We ran DFT-r2SCAN on FePt5 (space group P-62m) and found that its mean atomic volume is 15 Å³/atom.
We ran r2SCAN+rVV10 on mercury(II) bromide (HgBr2) (space group No. 205) and found that its mean atomic volume is 28 Å³/atom. When HgBr2 (Cmc21) is measured, the volume is 32.73 Å³/atom (diffraction).
When TiSnPtS6 (space group No. 146) is calculated with rev-vdW-DF2, the mean atomic volume is 21 Å³/atom.
We ran DFT-r2SCAN on SbNO (space group I212121) and found that its mean atomic volume is 20 Å³/atom.
When VWNi6 (space group No. 25) is calculated with DFT-r2SCAN, the mean atomic volume is 11 Å³/atom.
We ran DFT-r2SCAN on Ra4LuIr3O12 (space group R-3m) and found that its mean atomic volume is 15 Å³/atom.
When V2O3F3 (space group No. 8) is calculated with r2SCAN+U+rVV10, the mean atomic volume is 12 Å³/atom.
We ran DFT-r2SCAN on Fe2OsAl (space group No. 129) and found that its mean atomic volume is 13 Å³/atom.
When CoRh2Pd12 (space group No. 12) is calculated with DFT-PBEsol (remark: doubtful: it relaxed to a cell whose proportions differ from the given one's by over 8%), the mean atomic volume is 14 Å³/atom.
When Ag2WSe4 (space group No. 121) is calculated with BEEF-vdW (remark: doubtful: it relaxed to a cell whose proportions differ from the given one's by over 8%), the mean atomic volume is 31 Å³/atom.
We ran DFT-r2SCAN on Gd4Cu2O (space group No. 139) and found that its mean atomic volume is 22 Å³/atom.
When TiMoRu3Co3 (space group No. 99) is calculated with mBEEF, the mean atomic volume is 12 Å³/atom.
When C4N5S3 (space group No. 2) (at 6 GPa) is calculated with r2SCAN+D3(BJ), the mean atomic volume is 11 Å³/atom. Experiment gives C4N5S3 (P-1) at ambient pressure a volume of 13.91 Å³/atom (293 K, diffraction).
When Ba2HfSe2S2 (space group I4/mmm) is calculated with r2SCAN+rVV10, the mean atomic volume is 28 Å³/atom.
We ran DFT-r2SCAN on SrMgMo2N4 (space group No. 164) and found that its mean atomic volume is 11 Å³/atom.
When InGa5Bi6 (space group No. 156) is calculated with DFT-PBEsol, the mean atomic volume is 33 Å³/atom.
When Ag2Br2Cl (space group C2/c) is calculated with r2SCAN+rVV10, the mean atomic volume is 24 Å³/atom.
When AgIn5S8 (space group Pmma) is calculated with DFT-r2SCAN, the mean atomic volume is 23 Å³/atom.
When Ti2Nb3Cu5 (space group No. 123) is calculated with DFT-HSE06, the mean atomic volume is 15 Å³/atom.
We ran SOGGA on MgCdO2 (space group No. 160) (at 4 GPa) and found that its mean atomic volume is 13 Å³/atom.
We ran DFT-r2SCAN on NbRhGe (space group P-6m2) and found that its mean atomic volume is 15 Å³/atom.
When Rb2PrCl5 (space group No. 62) is calculated with r2SCAN+rVV10, the mean atomic volume is 29 Å³/atom.
When V3Fe5Zn2 (space group No. 51) is calculated with DFT-r2SCAN, the mean atomic volume is 13 Å³/atom.
When C18H18FNO (space group No. 2) is calculated with r2SCAN+rVV10, the mean atomic volume is 9 Å³/atom.
When Pd2Pt2Ni7 (space group No. 12) is calculated with EAM (force field), the mean atomic volume is 12 Å³/atom.
We ran DFT-r2SCAN on KTiON (space group No. 29) and found that its mean atomic volume is 16 Å³/atom.
We ran r2SCAN+rVV10 on TlPuBr6 (space group No. 148) and found that its mean atomic volume is 33 Å³/atom.
When Mg4Sn3 (space group Immm) (at 1 GPa) is calculated with HISS, the mean atomic volume is 23 Å³/atom.
When AgAuAl (space group No. 107) is calculated with DFT-r2SCAN, the mean atomic volume is 16 Å³/atom.
We ran PET-OMat-S+D3(BJ) (machine-learned potential) on SrPdCl4 (space group No. 140) and found that its mean atomic volume is 25 Å³/atom.
We ran r2SCAN+rVV10 on FeTaTe4 (space group No. 31) and found that its mean atomic volume is 26 Å³/atom.
When Cu2MnBr4 (space group I-42m) is calculated with r2SCAN+U+rVV10, the mean atomic volume is 25 Å³/atom.